DFT-r2SCAN gives Tc$_{3}$NiPd$_{2}$ (Pmmn, #59) a mean atomic volume of 13.7 Å³ per atom. DFT-r2SCAN predicts that half-Heusler ZrNiSn has a mean atomic volume of 19.1 Å³ per atom. Experimentally, ZrNiSn (F-43m) has a volume of 19.04 Å³/atom (diffraction). DFT-PBEsol gives Ca$_{2}$BiNbO$_{6}$ (C2/m, #12) a m$_{h}$* (harmonic average over directions) of 0.527 m0, a G$_{H}$ of 54.94 GPa, a Hill-averaged Young's modulus of 145.7 GPa, a Poisson's ratio (Hill) of 0.326 and a longitudinal sound velocity v$_{l}$ (polycrystalline) of 6.074 km/s. DFT-r2SCAN predicts that SrMgAgGa$_{2}$ (Imm2, #44) has an electronic density of states at the Fermi level N(E$_{F}$) of 0.42 per eV per atom. DFT-PBEsol gives Pu$_{4}$BiSb$_{3}$ (Pm$\bar{3}$m, #221) an a-axis length of 6.194 angstrom, a crystallographic density D$_{x}$ of 10.84 g/cm^3 and an average nearest-neighbor distance ⟨d$_{NN}$⟩ of 3.097 angstrom. DFT-PBEsol gives CaPtGeSi2 (I4mm) a lowest zone-center optical phonon frequency (negative if imaginary) of 99.01 1/cm, a phonon-limited basal-plane resistivity at 300 K of 23.84 micro-ohm cm, a phonon resistivity ρ$_{ph}$ parallel to c at T = 300 K of 32.16 micro-ohm cm, an electron-phonon coupling constant λ of 0.473 and a conduction-electron mean free path at 300 K of 7.592 nm. r²SCAN+rVV10 predicts that La4Pd3Sb8 (P-4m2) has a Re(ε) at 633 nm of -1.9 and an imaginary part of the dielectric function at 633 nm of 9.3. r²SCAN with HSE06 band edges predicts that Zn vacancy in Zn3O(SO4)2 (P21/m) (site 2e at 0.37 0.25 0.26) (remark: further charges may be stable) has a ZPL position for electron capture by a center of charge -1 of 3.28 eV, a structural relaxation energy after a defect of charge -1 captures an electron of 1.01 eV, a mean phonon energy E$_{ph}$ for capture of an electron by the -1 charge state of 66 meV, a HR factor S, lower limit (e⁻ capture, charge state -1) of 15.4, a classical ΔE$_{b}$ for nonradiative electron capture at charge -1 of 1.27 eV and an E$_{em}$ (radiative e⁻ capture, initial charge -1) of 2.27 eV. r²SCAN+rVV10 gives CdScInCl6 (P312) an in-plane (ab) hole effective mass of 1.6 m0 and an effective mass of holes in the c direction of 0.69 m0. r²SCAN+U gives Ca$_{2}$Mo$_{3}$O$_{8}$ (P$\bar{1}$, #2) a mean atomic volume of 13.4 Å³ per atom. r²SCAN+rVV10 predicts that MgSb$_{2}$Se$_{4}$ (C2/m, #12) (temperature: 300 K) has a force from third-order IFCs as % of that from second-order IFCs at classical thermal displacements of 19, a 4ph percentage of the scattering rate of heat-carrying modes of 6 and a percentage of κ$_{lat}$ carried by phonon coherences of 6. DFT-r2SCAN gives K$_{2}$(HCO$_{3}$)F·H$_{2}$O (P2$_{1}$/m, #11) a r.m.s. amplitude of vibration of fluorine parallel to the a axis at 298 K of 0.151 angstrom, an rms displacement of F along the b axis at 298 K of 0.183 angstrom and a root-mean-square displacement of fluorine along the c axis at 298 K of 0.143 angstrom. optB86b-vdW gives RhGa (Pm$\bar{3}$m, #221) (fixed CoGa cell) a calculated band gap E$_{g}$ of 0.00 eV. r²SCAN+rVV10 predicts that RbPbTaS$_{4}$ (P2$_{1}$/m, #11) has a hole effective mass at 10° from the normal to the bc plane of 1.0 m0, a hole effective mass along [010] of 1.1 m0 and an effective hole mass along a direction tilted 10° from the c axis of 2.4 m0. r²SCAN+rVV10 predicts that the (0001) surface of HgGa4Sb4Te (R3m) (ending in half a plane of Hg over Sb, from the bulk band edges) has a surface ionization potential of 4.54 eV. DFT-HSE06 gives In4PAsSb2 (C2) (remark: doubtful: it includes the strain energy of another functional's geometry) a ΔE relative to the I$\bar{4}$2m configuration of -20.13 meV/atom. DFT-HSE06 predicts that a pair made of a Ga substitutional and a Pt substitutional in Si has a total magnetisation (charge state +1) of 0 μB and a total magnetisation (charge state 0) of 1 μB. r²SCAN+rVV10 predicts that Ag$_{2}$Cl$_{13}$ (P$\bar{1}$, #2) has an elastic constant C$_{45}$ of -0.7 GPa, an elastic constant C$_{46}$ of -0.1 GPa and an elastic constant C$_{56}$ of -1.0 GPa. DFT-HSE06 predicts that NaBO2 (R-3c) has a high-frequency dielectric constant ε$_{∞}$ of 2.33, a refractive index (RI) of 1.53, an optical birefringence of 0.110, a below-bandgap Fresnel reflectance of 0.043 and an electronic polarisability of 3.15 Å³ per formula unit. Measurements on NaBO2 (R-3c) find a refractive index of 1.57 (at 589 nm, middle principal value). DFT-r2SCAN predicts that the (011) surface plane of Sc$_{4}$ZrN$_{5}$ (Immm, #71) (a half-occupied layer of N termination above Sc, N, Sc, N and Zr) has an isotropic part of the surface stress tensor (positive for tension) of 1.0 N/m. WC predicts that MoCu$_{3}$ (Pm$\bar{3}$m, #221) (remark: not the ground state) has a magnetic moment per atom of 0.37 μB/atom. r²SCAN shifted to the HSE06 gap gives Ca$_{2}$MnSe$_{3}$ (Pnma, #62) an index of refraction for a-polarized light (589 nm) of 2.55, a RI at 589 nm (along b) of 2.53 and an index of refraction for c-polarized light (589 nm) of 2.54. DFT-r2SCAN predicts that Ba$_{3}$Pd$_{2}$Au$_{3}$ (Cmcm, #63) has an intensity reflection coefficient at 450 nm of 38 %, an intensity reflection coefficient at 550 nm of 37 %, an intensity reflection coefficient at 633 nm of 43 % and an intensity reflection coefficient at 650 nm of 43 %. DFT-PBEsol gives RbCu$_{2}$Cl$_{2}$I (P2$_{1}$/m, #11) (remark: doubtful) a m$_{h}$* (harmonic average over directions) of 2.409 m0.